DFT results

[r²SCAN] Cu2Ag5 in C2/m: volume-normalised absorption cross-section of a small spherical particle in water over 400–700 nm = 38 μm²/μm³, volume-normalised absorption cross-section of a small spherical particle in water over 700–1350 nm = 0.62 μm²/μm³
[r2SCAN with HSE06 band edges] zinc blende GaAs, antisite Ga on the As sublattice (remark: further charges may be stable): (−/0) charge transition level above the VBM = 0.50 eV, (−/0) charge transition level below the CBM = 0.85 eV, (2−/−) charge transition level above the VBM = 0.87 eV, (2−/−) charge transition level below the CBM = 0.49 eV
[r2SCAN+rVV10] KTlS3 in Cmc21: energy above hull (E_hull) = 17 meV/atom, energy of cohesion = 3.12 eV/atom, crystallographic density Dx = 4.34 g/cm^3, formation energy with SOC = -0.593 eV/atom
[r²SCAN] hexagonal Mn5Si3B in #193: average volume per atom = 11.4 A^3/atom
[r²SCAN] orthorhombic CaLaPdSi3 in #69: EFG Vzz (Ca) = -0.84 ×10²¹ V/m², (Vxx − Vyy)/Vzz at the Ca site = 0.15, size of the Ca NMR quadrupolar coupling CQ = 0.824 MHz, max. NQR freq. (Ca) = 0.176 MHz, EFG Vzz (La) = 2.84 ×10²¹ V/m², (Vxx − Vyy)/Vzz at the La site = 0.74
[r2SCAN+U] paramontroseite VO2: K0 = 146 GPa; vs expt.: VO2 (monoclinic M1, P21/c): bulk modulus = 194 GPa (single crystal, 300 K, single-crystal XRD equation of state)
[MACE-MPA-0 (machine-learned potential)] hexagonal Nb4AlC2As in #187: elastic stiffness coefficient c44 = 105.8 GPa, polycrystalline Poisson's ratio ν (Hill average) = 0.276, polycrystalline longitudinal sound velocity = 6.445 km/s, transverse acoustic velocity vT in polycrystalline form = 3.584 km/s, θD from the mean sound velocity = 484.8 K
[r2SCAN+U] monoclinic CaCoGe2O6 in #15: site-averaged Co spin moment (incl. induced contributions) = 3 μ_B
[r2SCAN shifted to the HSE06 gap] orthorhombic Mg2GeSiN4 in #31: index of refraction for a-polarized light (589 nm) = 2.11, RI at 589 nm (along b) = 2.05, refractive index nc at 589 nm = 2.08
[r²SCAN] tetragonal SrRh4Sb2 in #136: lightness (L*) = 82, CIE 1976 a* coordinate = 1, CIELAB yellow-blue coordinate b* = 6, CIELAB chroma = 6
[GGA-PBEsol] tetragonal CdZn2S2Se in #119: calculated minimum direct band gap = 1.240 eV
[r²SCAN] hexagonal SrCuAs in #194: mean ε∞ = 11.81
[r²SCAN] orthorhombic Y2Co2GeC in #71: average atomic basin volume of yttrium from Bader analysis = 15.9 Å³, average atomic basin volume of cobalt from Bader analysis = 17.0 Å³, average atomic basin volume of germanium from Bader analysis = 22.0 Å³, average atomic basin volume of carbon from Bader analysis = 13.9 Å³
[r2SCAN+rVV10] monoclinic PtP2S6 in #5, at 300 K: lattice thermal conductivity along the a axis within a single 100 nm grain = 6.9 W/mK, lattice thermal conductivity along the b axis within a single 100 nm grain = 6.8 W/mK, single-grain lattice thermal conductivity κl (c axis, 100 nm grain) = 1.6 W/mK
[r2SCAN with spin–orbit coupling] orthorhombic Sr2WO5 in #62, p-type conduction: maximum S²σ/τ at 300 K = 10 ×10¹⁰ W/(m K² s), maximum S²σ/τ at 600 K = 13 ×10¹⁰ W/(m K² s), maximum S²σ/τ at 900 K = 13 ×10¹⁰ W/(m K² s)
[r2SCAN+rVV10] monoclinic RbAmGeS4 in #4: saturation magnetisation μ_0M_s = 0.38 T